Crystal  Space group  System  expt.  Functional  Remark  Result
amorphous zirconium-boron (62 at.% Zr and 38 at.% B)  -  -  -  DFT (r2SCAN)  a learned potential made the glass  DOS at E<sub>F</sub> 0.65 per eV per atom; bare electronic specific heat coefficient 1.8 ×10⁻⁴ k_B/K per atom
Sm<sub>2</sub>Ru<sub>3</sub>Sn<sub>5</sub>  I-43m  -  -  DFT (r2SCAN)  -  ΔE<sub>hull</sub> 7 meV per atom; density of states at the Fermi energy 0.79 per eV per atom; Sommerfeld constant without mass enhancement 18.6 mJ/(mol K²); crystal density 9.27 g/cm3; total magnetic moment μ<sub>tot</sub> excluding 4f electrons 0.38 μB per formula unit; E<sub>form</sub> (SOC) -0.487 eV per atom
Nb<sub>4</sub>SiSe<sub>8</sub>  R3m  -  -  DFT (r2SCAN)  -  vibrational entropy at 50 K 38 J/(mol K); vibrational entropy at 100 K 133 J/(mol K); vibrational entropy at 200 K 298 J/(mol K); vibrational entropy at 298 K 413 J/(mol K); vibrational entropy at 600 K 630 J/(mol K); vibrational entropy at 1000 K 794 J/(mol K)
non-crystalline silver-selenium (19 at.% Ag and 81 at.% Se)  -  -  -  r²SCAN+rVV10  a learned potential made the glass  vibrational entropy at 300 K 5.47 k_B per atom; zero-point energy 22.0 meV per atom
PuAl<sub>3</sub>  R-3m  -  formation enthalpy = -180.7 kJ/mol, or -0.4683 eV/atom (9-layer polytype, solution calorimetry); PuAl3 (hexagonal, P63/mmc): density = 6.894 g/cm³ (form stable below 1188 K, X-ray density)  DFT (r2SCAN)  -  cohesion energy 3.89 eV per atom; density of states at the Fermi energy 0.77 per eV per atom; Sommerfeld constant without mass enhancement 7.24 mJ/(mol K²); crystal density 7.01 g/cm3; E<sub>form</sub> (SOC) -0.394 eV per atom
NiMn<sub>5</sub>N<sub>5</sub>  P4/nmm  -  -  r²SCAN, harmonic, at constant volume  -  harmonic phonon specific heat C<sub>ph</sub> at 298 K using the r2SCAN functional 221 J/(mol K)
MgRhCu2  I-4m2  on the lattice of MgAgCu2  -  PBEsol+DMFT  -  electronic specific heat coefficient C<sub>el</sub>/T 5.788 mJ/(mol K²)
Ca<sub>2</sub>Cu<sub>3</sub>AgSn<sub>4</sub>  P-4m2  -  -  DFT (r2SCAN)  -  ΔE<sub>hull</sub> 42 meV per atom; cohesion energy 3.47 eV per atom; density of states at the Fermi energy 0.36 per eV per atom; Sommerfeld constant without mass enhancement 8.5 mJ/(mol K²); crystal density 6.50 g/cm3; E<sub>form</sub> (SOC) -0.296 eV per atom
SrCuP  P6<sub>3</sub>/mmc  -  -  DFT (r2SCAN)  -  ΔE<sub>hull</sub> 0.0 meV per atom; cohesion energy 3.98 eV per atom; density of states at the Fermi energy 0.05 per eV per atom; Sommerfeld constant without mass enhancement 0.33 mJ/(mol K²); crystal density 4.87 g/cm3
CaAuP  P63/mmc  -  -  DFT-PBEsol  -  lowest optical phonon frequency at Γ (imaginary shown as negative) 58.73 1/cm; average linear thermal expansion coefficient at 300 K 14.11 10⁻⁶/K; linear thermal expansion coefficient perpendicular to the c axis at 300 K 10.62 10⁻⁶/K; linear thermal expansivity along c at 300 K 21.09 10⁻⁶/K; overall Grueneisen parameter (T = 300 K) 1.567; molar heat capacity at constant pressure and 300 K 71.73 J/(mol K)
Ca3Al3NbSi2O14  P321  -  -  DFT (r2SCAN)  -  equilibrium volume at 300 K 12.01 Å3/atom; density at 300 K 3.45 g/cm3; static-lattice bulk modulus 111 GPa; bulk modulus K at T = 0 K 108 GPa; bulk modulus K at T = 300 K 106 GPa; heat capacity C<sub>p</sub> at 300 K 398 J/(mol K)
amorphous Fe69Nb18B13  -  -  -  DFT (r2SCAN)  a learned potential made the glass  vibrational entropy at 300 K 3.32 k_B per atom; zero-point energy 43.0 meV per atom
RuFe<sub>2</sub>ZnC  P4/mmm  -  -  PBEsol+DMFT  -  electronic specific heat coefficient C<sub>el</sub>/T 80.10 mJ/(mol K²)
CuMnIn2Te4  I-42m  -  -  r²SCAN+rVV10  -  vibrational entropy at 50 K 84.0 J/(mol K); vibrational entropy at 100 K 176.0 J/(mol K); vibrational entropy at 200 K 298.4 J/(mol K); vibrational entropy at 298 K 374.4 J/(mol K); vibrational entropy at 600 K 512.0 J/(mol K); vibrational entropy at 1000 K 613.6 J/(mol K)
FeCo2Ru5  Cmmm  -  -  PBEsol+DMFT  not the ground state  electronic specific heat coefficient C<sub>el</sub>/T 32.904 mJ/(mol K²)
CrHf3S6  R-3  -  -  DFT (r2SCAN)  -  ΔE<sub>hull</sub> 6 meV per atom; cohesion energy 5.65 eV per atom; density of states at the Fermi energy 0.26 per eV per atom; Sommerfeld constant without mass enhancement 6.2 mJ/(mol K²); crystal density 6.39 g/cm3; E<sub>form</sub> (SOC) -1.615 eV per atom
PdIn<sub>2</sub>Sn<sub>2</sub>  I4<sub>1</sub>/amd  -  -  DFT (r2SCAN)  -  ΔE<sub>hull</sub> 166 meV per atom; cohesion energy 3.21 eV per atom; density of states at the Fermi energy 0.45 per eV per atom; Sommerfeld constant without mass enhancement 5.25 mJ/(mol K²); crystal density 7.74 g/cm3; E<sub>form</sub> (SOC) -0.126 eV per atom
Tl<sub>2</sub>Cu<sub>2</sub>NpS<sub>4</sub>  C2/m  -  -  DFT (r2SCAN)  -  C<sub>V</sub> at 50 K 96.3 J/(mol K); C<sub>V</sub> at 100 K 154.8 J/(mol K); C<sub>V</sub> at 200 K 200.7 J/(mol K); C<sub>V</sub> at 298 K 212.4 J/(mol K); C<sub>V</sub> at 600 K 221.4 J/(mol K); C<sub>V</sub> at 1000 K 223.2 J/(mol K)
Ba<sub>3</sub>Sc<sub>2</sub>O<sub>5</sub>F<sub>2</sub>  I4/mmm  -  -  DFT (r2SCAN)  -  C<sub>V</sub> at 50 K 62 J/(mol K); C<sub>V</sub> at 100 K 139 J/(mol K); C<sub>V</sub> at 200 K 222 J/(mol K); C<sub>V</sub> at 298 K 256 J/(mol K); C<sub>V</sub> at 600 K 287 J/(mol K); C<sub>V</sub> at 1000 K 294 J/(mol K)
kyawthuite (BiSbO<sub>4</sub>)  C2/c  -  -  DFT (r2SCAN)  -  vibrational entropy at 50 K 12.6 J/(mol K); vibrational entropy at 100 K 37.2 J/(mol K); vibrational entropy at 200 K 86.4 J/(mol K); vibrational entropy at 298 K 128.4 J/(mol K); vibrational entropy at 600 K 219.0 J/(mol K); vibrational entropy at 1000 K 292.2 J/(mol K)
Nb<sub>2</sub>CrRu  Fm-3m  -  -  DFT (r2SCAN)  -  lowest optical phonon frequency at Γ (imaginary shown as negative) 211.0 1/cm; average linear thermal expansion coefficient at 300 K 5.700 10⁻⁶/K; overall Grueneisen parameter (T = 300 K) 1.622; molar heat capacity at constant pressure and 300 K 93.76 J/(mol K); S_298.15 111.20 J/(mol K)
hcp Ru  P63/mmc  -  heat capacity = 25.3 J/(mol K) (hexagonal)  DFT (r2SCAN)  -  heat capacity C<sub>p</sub> at 300 K 23.9 J/(mol K); specific heat c at T = 300 K 0.236 J g⁻¹ K⁻¹; electronic heat capacity 0.5 J/(mol K)
CaCrF<sub>6</sub>  R-3  -  -  r²SCAN+U  -  vibrational entropy at 50 K 22.4 J/(mol K); vibrational entropy at 100 K 61.6 J/(mol K); vibrational entropy at 200 K 138.4 J/(mol K); vibrational entropy at 298 K 198.4 J/(mol K); vibrational entropy at 600 K 323.2 J/(mol K); vibrational entropy at 1000 K 422.4 J/(mol K)
LiO<sub>2</sub>  Immm  -  -  DFT (r2SCAN)  -  ΔE<sub>hull</sub> 121 meV per atom; cohesion energy 3.33 eV per atom; density of states at the Fermi energy 0.33 per eV per atom; Sommerfeld constant without mass enhancement 2.34 mJ/(mol K²); crystal density 2.39 g/cm3